Calculated properties

| Compound | Space group | lab value | Theory | Result |
|---|---|---|---|---|
| Ba4Mg3Ag2 | C2/m | - | r2SCAN | modulus of rigidity (G) 7.6 GPa; elastic modulus (E) 19.6 GPa; Poisson's coefficient ν 0.30; ρ 4.08 g/cc; bulk modulus −V(∂P/∂V) 15.6 GPa; universal anisotropy index (5G_V/GR + KV/KR − 6) 2.0 |
| SrSmCuS3 | Pnma | - | r2SCAN | modulus of rigidity (G) 34.0 GPa; elastic modulus (E) 85.3 GPa; Poisson's coefficient ν 0.25; ρ 4.88 g/cc; bulk modulus −V(∂P/∂V) 57.0 GPa; universal anisotropy index (5G_V/GR + KV/KR − 6) 0.43 |
| Ba2Sr6RhPd | Fm-3m | - | r2SCAN | modulus of rigidity (G) 10.9 GPa; elastic modulus (E) 27.3 GPa; Poisson's coefficient ν 0.26; ρ 3.68 g/cc; bulk modulus −V(∂P/∂V) 18.7 GPa; universal anisotropy index (5G_V/GR + KV/KR − 6) 0.01 |
| Cu2SiSe3 | Imm2 | Cu2SiSe3 (β, monoclinic, Cc): density = 5.237 g/cm³ (X-ray density) | r2SCAN | modulus of rigidity (G) 30.3 GPa; elastic modulus (E) 79.6 GPa; Poisson's coefficient ν 0.32; ρ 5.24 g/cc; bulk modulus −V(∂P/∂V) 71.7 GPa; universal anisotropy index (5G_V/GR + KV/KR − 6) 0.81 |
| HfCrMn | Imma | - | r2SCAN | modulus of rigidity (G) 80.3 GPa; elastic modulus (E) 188 GPa; Poisson's coefficient ν 0.17; ρ 9.96 g/cc; bulk modulus −V(∂P/∂V) 95.1 GPa; universal anisotropy index (5G_V/GR + KV/KR − 6) 0.26 |
| Th6Mn23-type Zr6Fe23 | Fm-3m | - | r2SCAN | modulus of rigidity (G) 65 GPa; elastic modulus (E) 169 GPa |
| ScZr3N4 | Pm-3m | - | PBEsol | modulus of rigidity (G) 172 GPa; elastic modulus (E) 423 GPa |
| ZrW5Mo6 | Immm | - | r2SCAN | modulus of rigidity (G) 127 GPa; elastic modulus (E) 330 GPa; Poisson's coefficient ν 0.30; ρ 13.6 g/cc; bulk modulus −V(∂P/∂V) 269 GPa; universal anisotropy index (5G_V/GR + KV/KR − 6) 0.20 |
| Ti2TaO3 | P-6 | - | r2SCAN | modulus of rigidity (G) 109 GPa; elastic modulus (E) 283 GPa |
| CaLaIn | P63/mmc | - | r2SCAN | modulus of rigidity (G) 27 GPa; elastic modulus (E) 65 GPa |
| DyAu3Al7 | R-3c | - | r2SCAN | modulus of rigidity (G) 70.1 GPa; elastic modulus (E) 175 GPa; Poisson's coefficient ν 0.25; ρ 7.99 g/cc; bulk modulus −V(∂P/∂V) 114 GPa; universal anisotropy index (5G_V/GR + KV/KR − 6) 0.22 |
| AuInSn | P42/mmc | - | r2SCAN | modulus of rigidity (G) 16.9 GPa; elastic modulus (E) 47.1 GPa; Poisson's coefficient ν 0.39; ρ 9.74 g/cc; bulk modulus −V(∂P/∂V) 71.5 GPa; universal anisotropy index (5G_V/GR + KV/KR − 6) 0.09 |
| Mn12Fe17 | I-43m | - | r2SCAN | modulus of rigidity (G) 61.8 GPa; elastic modulus (E) 157 GPa; Poisson's coefficient ν 0.27; ρ 7.44 g/cc; bulk modulus −V(∂P/∂V) 115 GPa; universal anisotropy index (5G_V/GR + KV/KR − 6) 0.57 |
| YAgHg2F8 | I4/mmm | - | r2SCAN | modulus of rigidity (G) 22.1 GPa; elastic modulus (E) 61.6 GPa |
| Sr2In3Ge2 | C2/m | - | r2SCAN | modulus of rigidity (G) 19.9 GPa; elastic modulus (E) 51.4 GPa; Poisson's coefficient ν 0.29; ρ 5.85 g/cc; bulk modulus −V(∂P/∂V) 41.4 GPa; universal anisotropy index (5G_V/GR + KV/KR − 6) 1.6 |
| CaLa2Zn | P4/mmm | - | r2SCAN | modulus of rigidity (G) 15.9 GPa; elastic modulus (E) 39.2 GPa; Poisson's coefficient ν 0.23; ρ 4.68 g/cc; bulk modulus −V(∂P/∂V) 22.9 GPa; universal anisotropy index (5G_V/GR + KV/KR − 6) 1.0 |
| YScZr2P4 | P2/m | - | r2SCAN | modulus of rigidity (G) 75.8 GPa; elastic modulus (E) 187 GPa; Poisson's coefficient ν 0.23; ρ 4.68 g/cc; bulk modulus −V(∂P/∂V) 117 GPa; universal anisotropy index (5G_V/GR + KV/KR − 6) 0.73 |
| MgCd2ZnTe4 | I-4 | - | r2SCAN | modulus of rigidity (G) 16 GPa; elastic modulus (E) 43 GPa |
| BaSrMnCu2As2O2 | I4mm | - | r2SCAN | modulus of rigidity (G) 51.4 GPa; elastic modulus (E) 127 GPa; Poisson's coefficient ν 0.24; ρ 6.30 g/cc; bulk modulus −V(∂P/∂V) 78.7 GPa; universal anisotropy index (5G_V/GR + KV/KR − 6) 0.55 |
| CuInTiSe2S | Cmcm | - | r2SCAN | modulus of rigidity (G) 28.1 GPa; elastic modulus (E) 68.8 GPa; Poisson's coefficient ν 0.22; ρ 5.61 g/cc; bulk modulus −V(∂P/∂V) 38.7 GPa; universal anisotropy index (5G_V/GR + KV/KR − 6) 0.82 |
| MoSeCl3 | C2/c | - | r²SCAN+U+rVV10 | modulus of rigidity (G) 8.6 GPa; elastic modulus (E) 22.2 GPa; Poisson's coefficient ν 0.29; ρ 3.78 g/cc; bulk modulus −V(∂P/∂V) 16.7 GPa; universal anisotropy index (5G_V/GR + KV/KR − 6) 3.5 |
| Rb3Sn2(SO4)2Cl3 | C2/m | - | r2SCAN | modulus of rigidity (G) 11.0 GPa; elastic modulus (E) 28.2 GPa; Poisson's coefficient ν 0.28; ρ 3.41 g/cc; bulk modulus −V(∂P/∂V) 20.1 GPa; universal anisotropy index (5G_V/GR + KV/KR − 6) 0.71 |
| Ti6MoCo5 | Immm | - | r2SCAN | modulus of rigidity (G) 86 GPa; elastic modulus (E) 219 GPa |
| V4C3 | Cmmm | - | r2SCAN | modulus of rigidity (G) 168 GPa; elastic modulus (E) 413 GPa; Poisson's coefficient ν 0.23; ρ 5.77 g/cc; bulk modulus −V(∂P/∂V) 256 GPa; universal anisotropy index (5G_V/GR + KV/KR − 6) 0.18 |
| Ba3SrRu2O9 | P-3m1 | - | r2SCAN | modulus of rigidity (G) 62.2 GPa; elastic modulus (E) 157 GPa; Poisson's coefficient ν 0.26; ρ 6.35 g/cc; bulk modulus −V(∂P/∂V) 104 GPa; universal anisotropy index (5G_V/GR + KV/KR − 6) 0.71 |
| La4CoZn3 | P4/mmm | - | r2SCAN | modulus of rigidity (G) 26.5 GPa; elastic modulus (E) 67.5 GPa; Poisson's coefficient ν 0.27; ρ 6.56 g/cc; bulk modulus −V(∂P/∂V) 49.9 GPa; universal anisotropy index (5G_V/GR + KV/KR − 6) 0.30 |
| CuGePSe | R3m | - | r2SCAN | modulus of rigidity (G) 35 GPa; elastic modulus (E) 91 GPa |
| pyrite-type SnO2 | Pa-3 | bulk modulus = 307 GPa (powder, diamond-anvil X-ray diffraction); SnO2 (P42/mnm): shear modulus = 98 GPa (polycrystal, 293 K), Young's modulus = 233 GPa, Poisson's ratio = 0.29 (298 K); SnO2 (phase not stated): density = 6.95 g/cm³ (tetragonal) | r2SCAN | modulus of rigidity (G) 117 GPa; elastic modulus (E) 301 GPa; Poisson's coefficient ν 0.28; ρ 7.54 g/cc; bulk modulus −V(∂P/∂V) 229 GPa; universal anisotropy index (5G_V/GR + KV/KR − 6) 0.01 |
| TaIr3Al2 | P4/mmm | - | r2SCAN | modulus of rigidity (G) 149 GPa; elastic modulus (E) 377 GPa; Poisson's coefficient ν 0.27; ρ 15.8 g/cc; bulk modulus −V(∂P/∂V) 270 GPa; universal anisotropy index (5G_V/GR + KV/KR − 6) 0.08 |
| Zn4O3S | I-42m | - | r2SCAN | modulus of rigidity (G) 39.7 GPa; elastic modulus (E) 108 GPa; Poisson's coefficient ν 0.36; ρ 5.29 g/cc; bulk modulus −V(∂P/∂V) 126 GPa; universal anisotropy index (5G_V/GR + KV/KR − 6) 1.5 |
| Y2Fe2B2C | C2/m | - | r2SCAN | modulus of rigidity (G) 81.1 GPa; elastic modulus (E) 202 GPa; Poisson's coefficient ν 0.25; ρ 5.74 g/cc; bulk modulus −V(∂P/∂V) 132 GPa; universal anisotropy index (5G_V/GR + KV/KR − 6) 0.44 |
| Mg2VF6 | P42/mnm | - | r²SCAN+U | modulus of rigidity (G) 45.6 GPa; elastic modulus (E) 120 GPa; Poisson's coefficient ν 0.31; ρ 3.46 g/cc; bulk modulus −V(∂P/∂V) 105 GPa; universal anisotropy index (5G_V/GR + KV/KR − 6) 2.0 |